Computed values

B3 AlAs (ε_[001] = +0.8%, uniaxial) was studied in GFN1-xTB (tight binding) (remark: without LO-TO splitting), where its top optical phonon equals 337 cm⁻¹. Measurements on unstrained AlAs (zinc blende, F-43m) find a highest zone-centre phonon of 363 cm⁻¹ (Raman).

HgF2 (Fm-3m) (-2.4% uniaxial strain along [111]) was studied in DFT-PBEsol (remark: without LO-TO splitting), where its top optical phonon equals 243 cm⁻¹.

Within DFT (LDA), B2 ClCs (remark: without LO-TO splitting) is found to have a top optical phonon of 112 cm⁻¹. As measured, ClCs (Pm-3m) has a highest zone-centre phonon of 101 cm⁻¹ (film, far-infrared transmission).

Within DFT (r2SCAN), CsFI (I4/mmm, tetragonal) (remark: without LO-TO splitting) is found to have a top optical phonon of 238 cm⁻¹.

full-Heusler Ga2LiRh was studied in PET-OMAD-S (machine-learned potential) (remark: without LO-TO splitting), where its top optical phonon equals 387 cm⁻¹.

AlN2Ti (P4/mmm, tetragonal) was studied in PET-OMAD-S (machine-learned potential) (remark: without LO-TO splitting), where its top optical phonon equals 602 cm⁻¹.

Within MACE-MPA-0 (machine-learned potential), Ru2Ta3Ti (P4/mmm, tetragonal) (remark: without LO-TO splitting) is found to have a top optical phonon of 259 cm⁻¹.

C4NbTa2V (P4/mmm, tetragonal) was studied in MACE-MPA-0 (machine-learned potential) (remark: without LO-TO splitting), where its top optical phonon equals 585 cm⁻¹.

FO3Rb (R3m, rhombohedral) was studied in SevenNet-l3i5+D3(BJ) (machine-learned potential) (remark: without LO-TO splitting), where its top optical phonon equals 1013 cm⁻¹.

CMoOTa (P3m1, trigonal) was studied in DFT-PBEsol (remark: without LO-TO splitting), where its top optical phonon equals 675 cm⁻¹.

TaNbMo2 (Fm-3m) was studied in DFT (r2SCAN) (remark: without LO-TO splitting), where its top optical phonon equals 248 cm⁻¹.

Ag2As2Ba (I4/mmm, tetragonal) was studied in PET-OMat-S (machine-learned potential) (remark: without LO-TO splitting), where its top optical phonon equals 203 cm⁻¹.